[SG4] AlRh in I41/amd: E_form = -0.7 eV per atom [experiment: AlRh (Pm-3m): formation enthalpy -212.7 kJ/mol (powder, direct synthesis calorimetry)]